Reported measurements

Q: What cell volume has been measured for InBO3 (R-3c, hexagonal axes, 30 atoms per cell, X-ray diffraction at ambient conditions)?
A: 310 Å³.